{"formula": "rock-salt SrSe", "sg": "Fm-3m", "xc": "GGA-PBEsol", "volume per atom [Å3/atom]": 29.8, "measured": "volume = 30.23 Å³/atom (diffraction)"}
{"formula": "CoFeO2(OH)2", "sg": "P21/c", "xc": "r²SCAN", "modulus of elasticity in shear [GPa]": 115, "elastic modulus [GPa]": 288}
{"formula": "ScGe2SbS5", "sg": "P3m1", "case": "isolated sheet, 1-layer", "xc": "rev-vdW-DF2", "remark": "doubtful", "CBM depth below vacuum [eV]": 5.70}
{"formula": "ScCuSn", "sg": "P63mc", "xc": "r²SCAN, from the Fermi surface", "⟨ωp⟩ [eV]": 1.98}
{"formula": "double perovskite Ca2NiReO6", "xc": "r²SCAN", "density [g/cm^3]": 6.17, "energy relative to the most stable decomposition products [meV per atom]": -15, "atomization energy per atom [eV/atom]": 5.68, "density of states at the Fermi level [per eV per atom]": 0.13}
{"formula": "MgHg2MnTe4", "sg": "I-42m", "xc": "r²SCAN+rVV10", "mh* along the heaviest direction [mₑ]": 1.85, "splitting between the top two valence bands at the VBM [eV]": 0.00, "minimum energy separation to the next conduction band for states near the CBM [eV]": 0.49, "minimum splitting between the top two valence bands near the VBM [eV]": 0.00}
{"formula": "AlBN2", "sg": "P-4m2", "case": "lead on the aluminum site, site fraction 1/8", "xc": "HSE06", "calculated maximum gap around the Fermi energy [eV]": 2.637, "calculated highest occupied to lowest unoccupied eigenvalue gap [eV]": 1.196, "net spin magnetization integrated over the cell [μB]": 1, "maximum spin magnetic moment on a single atom [μB]": 0.158}
{"formula": "wurtzite silicon carbide", "case": "(0001) in-plane biaxial strain of +1.5%", "xc": "GGA-PBE", "electron effective mass [mₑ]": 0.37, "measured": "unstrained SiC (phase not stated): electron mass = 0.6 m_e (mean value)"}
{"formula": "Na2MgCl4", "sg": "Pbam", "xc": "r²SCAN", "net magnetic moment μ [μB per atom]": 0.00}
{"formula": "hexagonal close-packed rhenium", "case": "(0001) in-plane biaxial strain of +2.4%, no out-of-plane cell relaxation", "xc": "GGA-PBEsol", "ρλ perpendicular to the c-axis [10⁻¹⁶ Ω m²]": 6.920, "c-axis resistivity–mean free path product [10⁻¹⁶ Ω m²]": 4.694, "strain energy [meV per atom]": 45.41, "⟨σ∥⟩ (tension positive) [GPa]": 19.33}
{"formula": "K4IF3", "sg": "Pm-3m", "xc": "GGA-PBE", "hole effective mass (harmonic mean over directions) [mₑ]": 1.778, "polycrystalline shear modulus in the Voigt-Reuss-Hill approximation [GPa]": 9.81, "VRH-averaged elastic modulus E [GPa]": 24.67, "highest Γ-point phonon frequency of the simulation cell [cm⁻¹]": 239.1, "isotropic Poisson ratio (VRH)": 0.257, "longitudinal acoustic velocity (polycrystalline average) [km/s]": 3.554}
{"formula": "Li2CuN", "sg": "Cmcm", "xc": "r²SCAN+rVV10", "formation energy from the elements [eV/atom]": -0.36}
{"formula": "B2 NiAl", "sg": "Pm-3m", "xc": "GGA-PBEsol", "bulk modulus B [GPa]": 174, "measured": "bulk modulus = 158 GPa"}
{"formula": "Ni5Al3", "sg": "Cmmm", "xc": "r²SCAN", "spin polarization of the current (negative for minority spin) [%]": 0.0, "lowest Drude plasma frequency in any crystal direction [eV]": 3.35, "maximum plasma frequency over all directions [eV]": 4.50, "resistivity–mean free path product [10⁻¹⁶ Ω m²]": 12.7, "best-axis resistivity scaling figure of merit ρ0 × λ [10⁻¹⁶ Ω m²]": 10.7, "resistivity–mean free path product along the least favorable axis [10⁻¹⁶ Ω m²]": 18.8}
{"formula": "Ca2Hg2Po", "sg": "P-3m1", "xc": "r²SCAN", "volume per atom [Å3/atom]": 29.7}
{"formula": "LuFe2Co3", "sg": "P6/mmm", "xc": "GGA-PBE", "density [g/cm^3]": 9.27, "energy relative to the most stable decomposition products [meV per atom]": 16, "atomization energy per atom [eV/atom]": 4.99, "density of states at the Fermi level [per eV per atom]": 0.63}
{"formula": "MgSiF6", "sg": "R-3", "xc": "r²SCAN", "net magnetic moment μ [μB per atom]": 0.00}
{"formula": "Ba3SrNb2O9", "sg": "P321", "xc": "r²SCAN", "bulk modulus B [GPa]": 95}
{"formula": "Li3AgCl4", "sg": "Pm-3m", "xc": "GGA-PBEsol", "bulk modulus B [GPa]": 41}
{"formula": "CaF2", "sg": "Fm-3m", "xc": "r²SCAN", "volume per atom [Å3/atom]": 13.5, "measured": "volume = 13.59 Å³/atom (diffraction)"}
{"formula": "antifluorite rubidium sulfide", "case": "(001) in-plane biaxial strain of +1.6%", "xc": "GW (G0W0 from PBE)", "calculated minimum direct band gap [eV]": 3.963}
{"formula": "zinc blende Si0.5Ge0.5", "case": "(001) in-plane biaxial strain of +0.5%", "xc": "PET-OMat-S (machine-learned potential)", "volume per atom [Å3/atom]": 22.1}
{"formula": "UON", "sg": "R-3m", "xc": "GGA-PBEsol", "site magnetic moment (max.) [μB]": 0.93, "saturation magnetization [T]": 0.32, "absolute spin polarisation at the Fermi level [%]": 94, "energy gain of the FM state over the most stable alternative spin configuration [meV per magnetic atom]": 23}
{"formula": "Ag2CuRu", "sg": "P3m1", "xc": "r²SCAN", "calculated bandgap [eV]": 0.00}